r2SCAN predicts that NaAlH4 (sodium tetrahydroaluminate) [I4_1/a, no. 88] (remark: without LO-TO splitting) has a highest Γ-point phonon frequency of 1814 1/cm. In experiments on it, the highest zone-centre phonon is 1762 cm⁻¹ (Raman).
HSE06 + spin-orbit coupling gives 1T-platinum disulphide [P-3m1, no. 164] a thermopower of the undoped material at 600 K assuming DOS-proportional scattering of -498 μV K⁻¹ and a thermopower of the undoped material at 900 K assuming DOS-proportional scattering of -158 μV K⁻¹.
r²SCAN shifted to the HSE06 gap predicts that Zn2P2O7 (dizinc pyrophosphate) [P-1, no. 2] has a refractive index extrapolated to infinite wavelength of 1.68, an ε_inf of 2.81, an optical constant n at 589 nm of 1.69, an optical birefringence (λ → ∞) of 0.031, a refractive-index anisotropy at 589 nm of 0.032 and a constringence of 76.
r2SCAN predicts that Mg2PtSi2 [P4/mbm] has a ħω_p (intraband, unscreened) of 4.04 eV, a lowest principal unscreened plasma frequency of 2.85 eV, a lowest bulk plasmon energy of 15.91 eV, an α_s (opaque sample) of 47 %, a daylight transmittance of a 10 nm film of 30 % and a spectral width of the indefinite-permittivity range of 0.64 eV.
r2SCAN predicts that a (131)-oriented surface of SrRhGe3 (strontium rhodium germanide) [Cmmm, no. 65] has a surface energy γ of 0.8 J m⁻².
r²SCAN+U predicts that Ca2MoF8 (calcium molybdenum fluoride) [C2/m, no. 12] (at 300 K) has a lattice contribution to the thermal conductivity of 2.9 W m⁻¹ K⁻¹, an isotopically pure κ_ph of 2.9 W m⁻¹ K⁻¹, a lattice thermal conductivity at a grain size of 100 nm of 2.4 W m⁻¹ K⁻¹, a lattice contribution to the thermal diffusivity of 1.2 mm²/s, a volumetric heat capacity at constant volume of 2.38 MJ/(m³ K) and a C_v-weighted anharmonic phonon linewidth as % of frequency of 5.4.
r2SCAN predicts that AgAu5Si [P4/mmm] has a calculated VBM–CBM gap of 0.0 eV.
r²SCAN+U predicts that mullite-type LaMn2O5 has a calculated VBM–CBM gap of 1.9 eV.
RPA@r²SCAN gives SnPtSSe3 [Cm, no. 8] an E_f of -0.5 eV atom⁻¹.
optPBE-vdW gives the Pd-Au-Cu compound PdAu2Cu9 [P-3m1, no. 164] a N(E) within ~0.4 eV of E_F of 0.282 states/eV per atom.
SevenNet-0 (machine-learned potential) gives the Ti-Pd-Pt-Au compound TiPdPtAu [I-4m2, no. 119] a V/N of 16 A^3/atom.
r²SCAN+rVV10 with HSE06 band edges predicts that fluorine replacing selenium in ordered ZnTe0.25Se0.75 [P-43m, no. 215] (in the growth that favours it most) has a formation energy E_f of the defect with charge +1 for a Fermi level at the top of the valence band of 0.06 eV, a formation energy E_f of the defect with charge 0 for a Fermi level at the top of the valence band of 1.93 eV and a formation energy E_f of the defect with charge -1 for a Fermi level at the top of the valence band of 2.98 eV.
r2SCAN predicts that HgIn2S4 (mercury thioindate) [Fd-3m, no. 227] (remark: without LO-TO splitting) has a highest Γ-point phonon frequency of 351 1/cm.
r²SCAN+rVV10 predicts that a cubic SnTe (110)/palmierite-type Sr3V2O8 (01-12) stack has a W_sep of 0.53 J m⁻², a shortest nearest-neighbor distance across the interface of 2.13 angstrom and a dipole-induced potential shift at the interface of 1.24 eV.
r2SCAN predicts that Ca3Pd2Zn2As4 [P-3m1] has a Ca-3d N(E_F) per eV per Ca atom of 0.20, a Pd-4d N(E_F) per eV per Pd atom of 0.59, a Zn-3d N(E_F) per eV per Zn atom of 0.003, an As-4s N(E_F) per eV per As atom of 0.010 and an As-4p N(E_F) per eV per As atom of 0.48.
r²SCAN+U predicts that BaV2F7 (barium vanadium fluoride) [P2_1/c, no. 14] has an EFG V_zz (Ba) of 7.46 ×10²¹ V/m², a η_Q(Ba) of 0.28, a magnitude of the Ba quadrupole coupling constant of 42.6 MHz and a max. NQR freq. (Ba) of 21.6 MHz.